| compound | symmetry | system | theory | remark | result | measured |
|---|---|---|---|---|---|---|
| Co₄Pd₃ | R3̄m, No. 166 | - | SevenNet-l3i5 (machine-learned potential) | - | V/N 13.0 Å3/atom | - |
| LiBaBi(100) slab | P4/nmm, No. 129 | 12.4 Å thick layer | HSE06 | - | surface ionisation energy 3.12 eV | - |
| Rb₂Cu₂HfSe₄ | C2/m, No. 12 | - | r2SCAN+rVV10 | - | energy above hull (E_hull) 0.0 meV per atom; crystal binding energy relative to isolated atoms 4.19 eV per atom; mass per unit volume 6.10 g/cm^3; formation energy E_f calculated with spin–orbit coupling (SOC) -1.139 eV per atom | - |
| ZrTi₂Ni₃Si₃ | P3m1, No. 156 | - | PET-OMat-S (machine-learned potential) | - | lowest zone-centre optic mode frequency (negative when imaginary) 118.1 1/cm | - |
| AgSbTeO₆(0001) slab | P3̄1c, No. 163 | outermost layer a half layer of Ag, subsurface 3 O | r2SCAN | - | Δz of surface Ag (positive away from the slab center) -0.47 Å | - |
| Ba4SrTe5 | R-3m | - | r2SCAN+SOC | - | intrinsic carrier conc. (T = 900 K) 2.3e+15 cm⁻³ | - |
| RbZr₂(PO₄)₃ (rubidium zirconium phosphate) | R3̄c, No. 167 | - | r2SCAN shifted to the HSE06 gap | - | refractive index perpendicular to the c axis at 589 nm 1.67; real part of the refractive index for E ∥ c at 589 nm 1.70 | - |
| CsRbCdCl₄ | I4mm, No. 107 | - | r2SCAN+rVV10 | - | energy separation ΔE to the next valence band 0.00 eV | - |
| Na₄IrSbO₆ | C2, No. 5 | - | r2SCAN | - | principal EFG component V_zz at the Sb site 5.62 ×10²¹ V/m²; (V_xx − V_yy)/V_zz at the Sb site 0.29; magnitude of e²qQ/h at the Sb site 73.8 MHz; highest Sb NQR frequency 21.8 MHz | - |
| UAu₂ | Cmcm, No. 63 | - | WC | - | density of states N(E) averaged over approximately E_F ± 0.2 eV 2.663 states/eV per atom; spin polarization P close to the Fermi level 72.91 %; largest local magnetic moment (spin contribution) 2.174 μB | UAu2 (P6/mmm): ordered moment = 1 μB (for U, 2 K, magnetometry and neutron diffraction) |
| CaAgAu3 | Cmcm | - | HSE06 | - | calculated electronic band gap 0.00 eV | - |
| BaGeAs₂O₈ | C2/m, No. 12 | - | N12-SX | - | calculated direct band gap 5.382 eV | - |
| Nb₃Mo₃Si₂ | R32, No. 155 | - | r2SCAN | - | n(Nb 4d) per atom summed over filled states 4.3; niobium 4d band centre (filled states only, Fermi level at zero) -2.47 eV; n(Mo 4d) per atom summed over filled states 5.3; molybdenum 4d band centre (filled states only, Fermi level at zero) -2.44 eV; n(Si 3p) per atom summed over filled states 2.8; silicon 3p band centre (filled states only, Fermi level at zero) -3.77 eV | - |
| Ba₂Y₂O₅ | C2/m, No. 12 | free carriers (electrons) | r2SCAN+SOC | - | 300 K Seebeck coefficient when doped to 1e+18 carriers per cubic centimeter -513 uV/K; 300 K Seebeck coefficient when doped to 1e+19 carriers per cubic centimeter -317 uV/K; 300 K Seebeck coefficient when doped to 1e+20 carriers per cubic centimeter -138 uV/K; 300 K Seebeck coefficient when doped to 1e+21 carriers per cubic centimeter -38 uV/K | - |
| Ba₅Pt₂O₉ | P321, No. 150 | Ba_Pt center, Wyckoff 2d, x = 1/3, y = 2/3, z = 0.9 | r2SCAN with HSE06 band edges | - | unpaired electron count at charge 0 0.00; unpaired electron count at charge -1 1; unpaired electron count at charge -2 0.00 | - |
| antiperovskite Ba₃SnO | - | isolated Cu solute atom | r2SCAN+rVV10 | it replaces Sn; with a chemical potential of -2.71 eV for the replaced atom | heat of solution ΔH_sol from the pure element 0.83 eV | - |